First-principles data

[HSE06 hybrid DFT] GaAlBAs3 in P3m1, under biaxial strain of +3% in the (0001) plane, other dimensions fixed: computed direct gap Eg,dir = 0.756 eV
[SCAN] SrHN in Cmcm, (110) face, thickness t = 12.0 Å: computed direct gap Eg,dir = 1.466 eV
[optB88-vdW] half-Heusler TiIrAs: computed direct gap Eg,dir = 0.791 eV
[HSE06 hybrid DFT] 9R-ZnS in R3m: computed direct gap Eg,dir = 3.326 eV, hole effective mass mh* harmonically averaged over directions = 0.434 m0, VRH shear modulus G = 34.27 GPa, Hill Young's modulus EH = 89.19 GPa, C11 = 124.0 GPa, C12 = 55.77 GPa [measured: ZnS (phase not stated): hole mass 0.57 m_e (average weighted mass), Young's modulus 74 GPa (standard grade); ZnS (sphalerite, F-43m): shear modulus 31.5 GPa (298 K, isotropic average); ZnS (zinc-blende, F-43m): band gap 3.67 eV (298 K, direct, optical absorption)]
[HSE06 hybrid DFT] rock-salt CaO in Fm-3m, +3.6% shear strain between [110] and [001]: computed direct gap Eg,dir = 5.663 eV, strain energy per atom = 4.529 meV/atom, shear stress = 2.919 GPa [measured: unstrained CaO (NaCl structure, Fm-3m): smallest direct gap 6.88 eV (2 K, at X)]
[evGW@r2SCAN] Ba2InO3Br in P4/nmm, biaxially strained by -1% in the (001) plane: computed direct gap Eg,dir = 4.437 eV
[DFT-LDA] Y2TeSeF2 in C2/m, biaxially strained by +0.5% in the (010) plane: computed direct gap Eg,dir = 0.795 eV
[HSE06 hybrid DFT] BiNbO4 in C2/c, biaxially strained by -1% in the (001) plane: computed direct gap Eg,dir = 3.842 eV [measured: unstrained BiNbO4 (P-1): band gap 3.36 eV (powder, diffuse reflectance)]
[HSE06 hybrid DFT] tetragonal SiS2 in I-42d, -3% uniaxial strain along [001]: computed direct gap Eg,dir = 4.320 eV
[MN15-L] ordered Cs0.25Rb0.25K0.5SrBi in I4mm: computed direct gap Eg,dir = 0.777 eV
[rev-vdW-DF2] Hf2Zr2S5Se3 in Pm, +3% shear strain between [100] and [010]: computed direct gap Eg,dir = 0.414 eV
[HSE06 hybrid DFT] BaZnH2O2At2 in Cm: computed direct gap Eg,dir = 3.242 eV
[HSE06 hybrid DFT] BiPO4 in I41/a: computed direct gap Eg,dir = 5.082 eV
[r2SCAN0] Mg3Sn4GeO8 in Pm, under 1.5 GPa pressure: computed direct gap Eg,dir = 2.151 eV
[HSE06 hybrid DFT] NaCaP in P-62m: computed direct gap Eg,dir = 2.065 eV, hole effective mass mh* harmonically averaged over directions = 0.469 m0
[AM05] Al6SbAs5 in Cm, on the lattice of Ga6SbAs5 (remark: doubtful: the gap is so narrow that the bands may be crossed or inverted): computed direct gap Eg,dir = 0.202 eV